First-principles data

Task: estimate the r²SCAN+rVV10 and r²SCAN result for (H3O)CdCl3 (Pnma, orthorhombic).
Answer: Fröhlich polaron constant α of conduction electrons 3.19, electron polaron binding energy 105 meV, electron polaron effective mass 0.87 m0, Fröhlich coupling constant α for holes 8.49 and average energy of the polar longitudinal-optic modes 32 meV

Task: estimate the r2SCAN result for Sc2Se3 (R-3, rhombohedral).
Answer: Fröhlich coupling constant α for holes 0.953, polaronic binding energy of a hole 35 meV, hole polaron effective mass 0.55 m0 and average energy of the polar longitudinal-optic modes 36 meV

Q: What does r2SCAN give for Gd2Ru3Ge5 (Ibam, orthorhombic)?
A: The largest on-site spin moment (sphere-integrated) is 7.06 μB and the stabilization energy of the best altermagnetic state over the best competing magnetic state is -1.6 meV per magnetic atom.

Q: What does r2SCAN give for Sr3Ga2O5Cl2 (P212121)?
A: The convex hull distance ΔE_hull is 0.0 meV atom⁻¹, the cohesive energy is 5.01 eV/atom and the calculated density is 4.19 g cm⁻³.

Task: estimate the r2SCAN result for Hf3C2N (Immm, orthorhombic).
Answer: λ_ep 0.36, proportion of the total e-ph coupling strength λ carried by the three lowest-lying branches 17 %, superconducting transition temperature 0.23 K, T_c (anisotropic) 0.24 K, McMillan superconducting critical temperature 0.30 K and superconducting transition temperature from the Allen–Dynes formula 0.30 K

Task: estimate the r2SCAN result for Pd5AlSi (P4/mmm).
Answer: temperature coefficient of resistivity at room temperature 0.36 % per K, 77 K resistivity 2.2 μΩ-cm, 8 nm wire resistivity at room temperature along the best of three axes 23 μΩ-cm, current-weighted carrier mean free path ℓ (300 K) 14 nm, transport relaxation time τ_tr (Drude model, 300 K) 15 fs and electronic thermal conductivity κ_e at room temperature estimated using the Wiedemann-Franz law 63 W m-1 K-1

Task: estimate the r2SCAN result for Ti6O (P-31m).
Answer: mean atomic volume 15 Å^3/atom
Experiment gives Ti6O (P-31m) a volume of 15.43 Å³/atom (diffraction).

Task: estimate the r²SCAN+rVV10 result for Sb2STe2 (P2/m, monoclinic) (+1% uniaxial strain along [010]).
Answer: median energy of optical transitions 1.828 eV, strain-induced change in total energy 0.561 meV atom⁻¹ and uniaxial tensile stress (negative in compression) 0.615 GPa

Task: estimate the r2SCAN result for Fe3Pt5 (C2/c, monoclinic).
Answer: occupation n_3d per Fe atom 6.5, band center ε_3d − E_F of occupied Fe states -3.65 eV, occupation n_5d per Pt atom 9.0 and band center ε_5d − E_F of occupied Pt states -3.67 eV

Task: estimate the SevenNet-l3i5 (machine-learned potential) result for La2AgZn3 (Cm).
Answer: ΔE_f -0.4 eV/atom

Q: What does r2SCAN give for V4CoAuC2 (P-6m2, hexagonal)?
A: The worst-axis resistivity scaling figure of merit ρ_0 × λ is 21.0 ×10⁻¹⁶ Ω m².

Task: estimate the r2SCAN result for CuSbF7 (Imma, orthorhombic).
Answer: shortest Cu–F distance 1.84 Å and shortest Sb–F distance 1.86 Å

Q: What does HISS give for Ca2V3O8 (C2/m, monoclinic) (+1.5% biaxial strain in the (001) plane, other dimensions held)?
A: The largest atomic spin magnetic moment is 0.855 μB.

Q: What does PBEsol give for Fe5B2Ga (I4/mcm, tetragonal) (on the lattice of Fe5B2Si)?
A: The nearest-neighbor distance averaged over all atoms is 2.093 Å and the avg. NN distance at the Ga site (10 neighbors) is 2.404 Å.

Task: estimate the r²SCAN+rVV10 result for Sr8As5P (I-4, tetragonal).
Answer: mean atomic volume 29 Å^3/atom

Q: What does r²SCAN+rVV10 with HSE06 band edges give for the copper(111)/single-layer bismuth selenide junction (remark: this method failed a lab check: a barrier's change between two contacts, against spectra)?
A: The E_F − E_v at the interface is 1.805 eV.